Simulation summary

As3 Mg4 (No. 220), neutral native magnesium interstitial, 56-atom cell
functional: MS0
electronic DOS in a window of about ±0.4 eV centered on the Fermi energy: 0.274 states/eV per atom

Ho1 Li4 S8 Tm3 (No. 166)
functional: r2SCAN meta-GGA
E(VB) − E(VB−1): 0.02 eV

Ca2 F1 Ni1 O3 (No. 129)
functional: DFT (PBEsol)
C13: 89.64 GPa
C33: 199.4 GPa
C44: 30.39 GPa
largest single-site spin moment (m_max): 0.652 Bohr magnetons
ν_VRH: 0.339
isotropic aggregate VP: 6.775 km s⁻¹

Mg2Pd6Pt (P42/mnm)
functional: r2SCAN meta-GGA
remark: the magnetic order is undecided
maximum atomic magnetic moment μ_max: 0.09 Bohr magnetons
μ0M: 0.04 T
abs(P(EF)): 37 %
magnetic energy difference ΔE = E_other − EFM (lowest-energy other order): 1 meV per magnetic atom

Ca2Ta2O7 (C2/m), interstitial Ca
functional: r2SCAN with HSE06 band edges
remark: further charges may be stable
(+2/+1) charge transition level above the VBM: 4.76 eV
(+2/+1) charge transition level below the CBM: 1.49 eV
(+1/0) charge transition level above the VBM: 5.03 eV
donor ionization energy (+1/0): 1.22 eV

WTa2S4Se2 (P-6m2)
functional: mBEEF
electronic DOS in a window of about ±0.2 eV centered on the Fermi energy: 0.583 states/eV per atom

Al4 In1 N8 Ti3 (No. 156)
functional: HSE06 hybrid DFT
magnetic moment per atom: 0.2 μ_B/atom

Ba1 Mo4 O16 P2 (No. 121), iron replacing molybdenum
functional: r2SCAN with HSE06 band edges
remark: further charges may be stable
acceptor ionization energy (0/-1): 1.20 eV
(0/-1) charge transition level below the CBM: 2.01 eV

N1 Sb2 Ti6 (No. 164)
functional: r2SCAN meta-GGA
μ0M: 0.025 T
P(EF): -6 %

WC-type niobium mononitride, holes in the valence band
functional: r2SCAN with spin–orbit coupling
remark: The undoped crystal's own electrons and holes change the coefficient by 10 μV/K or more up to 10²⁰ per cm³ at 300 K, up to 10²¹ at 600 K and up to 10²¹ at 900 K, and the second set's often at heavier doping and lower temperature too. Those values hang on the overlap, and on giving electrons and holes the same relaxation time. r2SCAN can close a real gap. HSE06 gives these bands no gap
Seebeck coefficient at 300 K and a carrier concentration of 1e+18 cm⁻³: 29 μV K⁻¹
Seebeck coefficient at 300 K and a carrier concentration of 1e+19 cm⁻³: 29 μV K⁻¹
Seebeck coefficient at 300 K and a carrier concentration of 1e+20 cm⁻³: 32 μV K⁻¹
Seebeck coefficient at 300 K and a carrier concentration of 1e+21 cm⁻³: 40 μV K⁻¹

Ag1 Cr2 Fe1 O8 (No. 164)
functional: HSE06 hybrid DFT
maximum absolute local magnetic moment on Fe (atomic-sphere integration): 4.05 Bohr magnetons

FeGa4Al (I4/mcm)
functional: r2SCAN with spin–orbit coupling
magnetization due to electron spin: 0.21 T

Hf2 N2 O1 (No. 1), carbon replacing oxygen, site 1a at 0.24 0.78 0.74
functional: r2SCAN with HSE06 band edges
remark: further charges may be stable
no. of unpaired e⁻ (charge 0): 0.00
no. of unpaired e⁻ (charge -1): 1
no. of unpaired e⁻ (charge -2): 0.00

gallium(II) selenide (No. 12)
functional: r2SCAN+rVV10
ΔHf: -0.7 eV/atom
measured: GaSe (P-6m2): formation enthalpy = -159 kJ/mol, or -0.824 eV/atom (298 K)

Ba2 Ir1 La1 O6 (No. 12)
functional: r2SCAN meta-GGA
5d-projected electron count per Ir site in the occupied bands: 6.3
occupied Ir 5d band centre relative to EF: -4.61 eV
2p-projected electron count per O site in the occupied bands: 4.9
occupied O 2p band centre relative to EF: -3.47 eV

Mg2Al2Te2S3 (P-3m1)
functional: r2SCAN+rVV10
remark: without LO-TO splitting
ω_max(Γ): 569 cm⁻¹

cadmium selenide (No. 186), holes in the valence band
functional: r2SCAN with spin–orbit coupling
remark: The undoped crystal's own electrons and holes change the coefficient by 10 μV/K or more up to 10¹⁸ per cm³ at 900 K, and the second set's often at heavier doping and lower temperature too. Those values hang on the gap, and on giving electrons and holes the same relaxation time. r2SCAN usually makes a gap too narrow. HSE06 gives these bands a gap of 1.43 eV
maximum PF/τ at 300 K: 5.8 ×10¹⁰ W/(m K² s)
maximum PF/τ at 600 K: 13 ×10¹⁰ W/(m K² s)

S (P-1), at 1.5 GPa
functional: r2SCAN+D3(BJ)
hole effective mass mh* harmonically averaged over directions: 2.456 mₑ

P63/mmc MoTe2(0001) on R3m InSe(0001)
functional: r2SCAN+rVV10 with HSE06 band edges
valence-band edge of MoTe₂ above that of InSe: 0.524 eV
conduction-band edge of MoTe₂ above that of InSe: 0.609 eV

Dy1 Ni1 O4 Pt1 (No. 62)
functional: r2SCAN+U
ΔHf: -1.8 eV/atom

C₁₄H₁₆MnN₂O₆ (No. 14)
functional: r2SCAN+rVV10
2p-projected electron count per N site in the occupied bands: 3.3
barycentre of the filled part of the N 2p band referenced to the valence band edge Ev: -5.32 eV
1s-projected electron count per H site in the occupied bands: 0.6
barycentre of the filled part of the H 1s band referenced to the valence band edge Ev: -6.92 eV
3d-projected electron count per Mn site in the occupied bands: 5.2
barycentre of the filled part of the Mn 3d band referenced to the valence band edge Ev: -1.76 eV

BaAs2O6 (C2/c), electrons
functional: r2SCAN with spin–orbit coupling
Seebeck coefficient at 300 K and a carrier concentration of 1e+18 cm⁻³: -410 μV K⁻¹
Seebeck coefficient at 300 K and a carrier concentration of 1e+19 cm⁻³: -218 μV K⁻¹
Seebeck coefficient at 300 K and a carrier concentration of 1e+20 cm⁻³: -72 μV K⁻¹

ordered Hf₀.₅Zr₀.₅O₂ (No. 7), aluminum replacing zirconium adjacent to strontium replacing hafnium, an ordered alloy
functional: HSE06 hybrid DFT
remark: the host may rearrange around Al_Zr–Sr_Hf(0)
binding energy Eb (neutral defects, positive = bound): 1.46 eV

Ag1 F3 Mg1 (No. 148)
functional: r2SCAN meta-GGA
electron effective mass for density of states calculations: 0.58 mₑ
CB effective density of states at 300 K: 1.1e+19 per cm³
effective mass (holes): 6.8 mₑ
m*_DOS,h: 18 mₑ
Nv at 300 K: 2e+21 per cm³
E(VB) − E(VB−1): 0.00 eV